Within HSEsol, Rb2NiF6 in Fm-3m, #225 is found to have a computed energy band gap of 4.40 eV. RbCdAs in P-6m2, #187 was studied in hybrid DFT (HSE06), where its computed energy band gap equals 0.32 eV. Sr2PtHfO6 in I4/m was studied in hybrid DFT (HSE06), where its computed energy band gap equals 3.49 eV. Within DFT (PBEsol), rutile-type MgH2 (under uniaxial strain of +1% in the [110] direction) is found to have a computed energy band gap of 3.47 eV. Within DFT (r2SCAN), Li2CuCl3 in P-3m1 (at 3 GPa) is found to have a computed energy band gap of 3.36 eV. ilmenite-type LiTaO3 (under +3.6% shear between [11-20] and [0001]) was studied in HSE06@PBE, where its computed energy band gap equals 6.26 eV. As measured, unstrained LiTaO3 (R3c) has a band gap of 4.7 eV. CsCd2Br5 in Cmmm, #65 was studied in HSE06+D3, where its computed energy band gap equals 2.30 eV. NiMnSe2 in Pna21, #33 was studied in DFT (r2SCAN), where its computed energy band gap equals 0.43 eV. Within DFT (r2SCAN), YGaC3 in P6/mmm is found to have a computed energy band gap of 0.00 eV. Within DFT (r2SCAN), Nb2MoCN2 in Amm2, #38 is found to have a computed energy band gap of 0.00 eV. FePSe in P21/c was studied in hybrid DFT (HSE06), where its computed energy band gap equals 2.09 eV. A free-standing 2D crystal of ordered HfS0.5Se0.5Te in Cm, #8 (1-layer) was studied in r2SCAN+rVV10, where its computed energy band gap equals 0.00 eV. Sr(OH)2 in Pnma, #62 was studied in r2SCAN+rVV10, where its computed energy band gap equals 4.76 eV. RbTlGeTe4 in I-4, #82 was studied in DFT (r2SCAN), where its computed energy band gap equals 1.15 eV. Within DFT (PBEsol), alpha-Sn (+4.5% biaxial strain parallel to (001), zero out-of-plane strain) is found to have a computed energy band gap of 0.00 eV. In the lab, unstrained Sn (Fd-3m) shows a band gap of 0 eV (at an unstated temperature). Y2NbSiN5 in Ima2, #46 was studied in DFT (r2SCAN), where its computed energy band gap equals 1.60 eV. Within GW (G0W0 from PBEsol), zinc-blende CdTe in F-43m (-1% biaxial strain in the (110) plane) is found to have a computed energy band gap of 1.31 eV. When unstrained CdTe (zincblende, F-43m) is measured, the band gap is 1.43 eV (298 K). Ru2RhAg in P3m1 was studied in DFT (r2SCAN), where its computed energy band gap equals 0.00 eV. Within hybrid DFT (HSE06), KInTe2 in I4/mcm is found to have a computed energy band gap of 1.76 eV. Cs3Ag3Sb2 in R-3m, #166 was studied in DFT (PBEsol), where its computed energy band gap equals 1.22 eV. Within GLLB-SC, rock-salt NaBr in Fm-3m (+2% biaxial strain in the (111) plane) is found to have a computed energy band gap of 7.68 eV. Experiment gives unstrained NaBr (Fm-3m) a band gap of 7.1 eV. Within hybrid DFT (HSE06), BaPoO3 in R3c, #161 is found to have a computed energy band gap of 3.36 eV. Within hybrid DFT (HSE06), Zn(ClO4)2 in R-3, #148 is found to have a computed energy band gap of 7.10 eV. Within DFT (PBEsol), hexagonal ReB2 (pressurized to 4 GPa) is found to have a computed energy band gap of 0.00 eV.